Formula  Space group  System  expt.  Theory  Bulk modulus [GPa]
hexagonal LiLuMo3O8  P6_3mc, hexagonal  -  -  r2SCAN+U  158
tetragonal Sc5RuRh4  P4/mmm, tetragonal  -  -  r²SCAN  151
hexagonal Ta5N6  P6_3/mcm, hexagonal  -  bulk modulus 287 GPa (powder, synchrotron XRD in a diamond anvil cell to 41 GPa)  r²SCAN  309
ScNiCuSn  F-43m  -  -  r²SCAN  127
orthorhombic SrCu2ZnGa  Imm2, orthorhombic  -  -  r²SCAN  67
tetragonal K2CuTaO4  P4/mmm, tetragonal  -  -  r²SCAN  126
trigonal LiMnFeF6  P321, trigonal  -  -  r2SCAN+U  83
orthorhombic CuI  Pnma, orthorhombic  -  CuI (F-43m): bulk modulus 35.5 GPa  r²SCAN  26
LuPd2Cu2  Cmmm  -  -  PBEsol  146
triclinic C28H34N4O2  P-1, triclinic  -  -  r2SCAN+rVV10  16
tetragonal TiCo2Cu  P4/mmm, tetragonal  -  -  r²SCAN  188
orthorhombic Nb2Rh3Pt3  Pmmm, orthorhombic  -  -  r²SCAN  276
cubic V6AuSn  Pm-3, cubic  -  -  r²SCAN  132
tetragonal CrSnMoO6  P4_2nm, tetragonal  -  -  r2SCAN+U  229
monoclinic FeCr2Se4  C2/m, monoclinic  -  -  r²SCAN  65
cubic Mg6SiO8  Fm-3m, cubic  -  -  r²SCAN  159
monoclinic InAlBAs3  Cm, monoclinic  -  -  PBEsol  79
monoclinic Fe(BF4)2  C2/m, monoclinic  -  -  r2SCAN+U+rVV10  22
Cs2AgBiCl6 double perovskite  Fm-3m, cubic  -  -  r2SCAN+rVV10  32
orthorhombic Hf6Mn3Ni2Ir  Immm, orthorhombic  -  -  PBEsol  184
orthorhombic PbCu3V2O8Cl2  Ibam, orthorhombic  -  -  r²SCAN  92
Sr2O(CN2)  R-3m  -  -  r²SCAN  75
monoclinic Zr2B  C2/m, monoclinic  -  -  r²SCAN  127
tetragonal ordered AlAs0.875Sb0.125  P-4m2, tetragonal  -  -  PBEsol  69
cubic Ti6AgAu  F4_132, cubic  (2+2) SL  -  PET-OMAD-S (machine-learned potential)  126
trigonal SnGe9Si2  P3m1, trigonal  -  -  PBEsol  67
Ti2Pt2S6TeSe  P1  -  -  rVV10  41
ZrNbTi2Si4  Pm  -  -  PET-OMAD-S (machine-learned potential)  149
tetragonal Rb2SiTe5  I4/mcm, tetragonal  -  -  r2SCAN+rVV10  20
rhombohedral Rb3K2CuAs2  R-3m, rhombohedral  -  -  PBEsol  18
Ca2CdP2  Cmc21  -  -  r²SCAN  53
Ba5LaTe6  C2/m  -  -  r2SCAN+rVV10  36